| compound | symmetry | case | theory | remark | result | experiment |
|---|---|---|---|---|---|---|
| Zr3C | R-3m | - | r²SCAN | - | interband ε_2 at 0.5 eV 75; interband ε_2 at 0.75 eV 47; interband ε_2 at 1 eV 27; interband ε_2 at 1.25 eV 23; interband ε_2 at 1.5 eV 16; interband ε_2 at 2 eV 8.8 | - |
| B2 ScIr | Pm-3m | - | GGA-PBEsol | - | longitudinal sound velocity v_l (polycrystalline) 4.550 km/s; shear sound speed (polycrystalline) 2.032 km/s; Debye temperature from elastic wave velocities 269.5 K | - |
| BaCaScTaO6 | F-43m | - | HSE | - | computed band-gap energy 4.70 eV | - |
| Ta2NbWMo2 | Cmmm | - | r2SCAN+SOC | - | mean atomic volume 16.7 Å^3/atom | - |
| cubic Cs2PtCl6(111) covered by hexagonal YbSi2(11-20) | - | - | r2SCAN+rVV10 | - | shortest film–substrate distance 2.23 Å; interface dipole -1.57 eV | - |
| Pd8Cu2Ga | C2/m | - | r²SCAN | - | average interband ε₂ between 800 and 2500 nm 52 | - |
| Sr2Zn3Ga4Al | P-4m2 | - | r²SCAN | - | E_form -0.42 eV atom⁻¹ | - |
| Ho2Co2Al | Immm | - | r²SCAN | - | bulk resistivity times mean free path along the axis where the product is largest 24.5 ×10⁻¹⁶ Ω m² | - |
| low quartz (silicon dioxide) | - | O self-interstitial neighboring the O self-interstitial | HSE | shallow levels aren't counted | highest stable q 1 e | - |
| Ni7Sn3 | C2/m | - | r²SCAN | - | computed energy gap including spin-orbit interaction 0.00 eV | - |
| cyclopentadienylzirconium tribromide | P-1 | - | r2SCAN+rVV10 | - | E_form -0.50 eV atom⁻¹ | - |
| TlBiTe2 | R-3m | - | revTPSS | - | E_form -0.29 eV atom⁻¹ | - |
| Li3PmSm2Te6 | C2/m | - | r2SCAN+rVV10 shifted to the HSE06 gap | - | refractive index extrapolated to infinite wavelength 2.80; electronic dielectric constant 7.84; refractive index at a wavelength of 589 nm 3.26; birefringence Δn at long wavelengths 0.123; optical birefringence at 589 nm 0.244; absorption threshold for vertical transitions at α = 1 μm⁻¹ 2.62 eV | - |
| ZnCoPdO4 | Imma | at 600 kelvin | r2SCAN+U | - | κ_ph 9.6 W/(m·K); lattice thermal conductivity κ_pure of isotopically pure material 9.7 W/(m·K); lattice thermal conductivity of a polycrystal with 100 nm grains 6.0 W/(m·K); lattice heat diffusivity 2.7 mm²/s; constant-volume heat capacity 3.52 MJ/(m³ K); heat-capacity-weighted relative anharmonic linewidth (% of phonon frequency) 2.5 | - |
| NbB5O10 | P21/c | - | r²SCAN | - | mean Nb Bader volume 11.7 Å3; mean B Bader volume 1.5 Å3; mean O Bader volume 18.0 Å3 | - |
| TaWCu2 | Pm | - | r²SCAN | - | N(E) within ~0.2 eV of E_F 0.486 states/eV per atom; mean magnitude of the group velocity on the Fermi surface 4.438 10⁵ m/s; modulus of rigidity (Hill average) 41.53 GPa; polycrystalline Young's modulus (Hill) 116.9 GPa; isotropically averaged Drude plasma energy 5.086 eV; product of resistivity and electron mean free path, averaged over directions 10.95 10⁻¹⁶ Ω m² | - |
| MgAgAuGa | F-43m | - | r²SCAN | - | unscreened Drude plasma energy 7.54 eV; ħω of the lowest plasmon 11.65 eV; plasmonic figure of merit −ε′/ε″ at 633 nm 0.09; fraction of incident sunlight absorbed by an opaque specimen 29 %; visible transmittance T_vis at a film thickness of 10 nm 15 %; average interband ε₂ between 800 and 2500 nm 19 | - |
| La4Al3InO4 | I4mm | - | MACE-MPA-0 (machine-learned potential) | - | highest Γ-point phonon frequency of the simulation cell 492.9 1/cm; enthalpy of mixing ΔH_mix from the P4/nmm end members LaInO and LaAlO 0.398 meV/atom | - |
| TaCrIr2 | P4/mmm | - | r²SCAN | - | lightness in the CIE L*a*b* color space 80; CIE a* -2; CIELAB b* -1; C* (CIELAB color) 2 | - |
| C34H20 | C2 | - | r2SCAN+rVV10 | - | mean atomic volume 10.8 Å^3/atom | volume = 11.76 Å³/atom (298 K, diffraction) |
| non-crystalline silicon phosphorus aluminum oxide (P/(Si+P+Al) = 0.17, Al/(Si+P+Al) = 0.15) | - | - | r2SCAN+rVV10 | a learned potential made the glass; the cells have voids | harmonic lattice specific heat C_V at 100 K 0.263 J g⁻¹ K⁻¹; harmonic lattice specific heat C_V at 150 K 0.414 J g⁻¹ K⁻¹; harmonic lattice specific heat C_V at 200 K 0.540 J g⁻¹ K⁻¹; harmonic lattice specific heat C_V at 250 K 0.647 J g⁻¹ K⁻¹; harmonic lattice specific heat C_V at 300 K 0.736 J g⁻¹ K⁻¹; harmonic lattice specific heat C_V at 400 K 0.874 J g⁻¹ K⁻¹ | - |
| HfAs2O7 | P21/c | O vacancy, site 4e at 0.46 0.07 0.36 | DD-RSH-CAM | further charges may be stable | E(0/+2) - E_VBM 3.89 eV; E_CBM - E(0/+2) 4.98 eV | - |
| PdN2Se | Cmcm | - | r2SCAN+rVV10 | - | DOS at E_F 0.16 per eV per atom | - |
| Al2B4As3Sb3 | P3m1 | - | PET-MAD-S 1.6 (machine-learned potential) | - | mean atomic volume 18.9 Å^3/atom | - |